- cesium palladium uranium selenide Cs₂Pd₃USe₆ (Fmmm): r²SCAN+rVV10 net magnetic moment μ 0.2 μ_B/atom
- K2UO4 (I4/mmm): r2SCAN V/N 18 Å^3/atom; vs experiment: volume 17.62 Å³/atom (diffraction)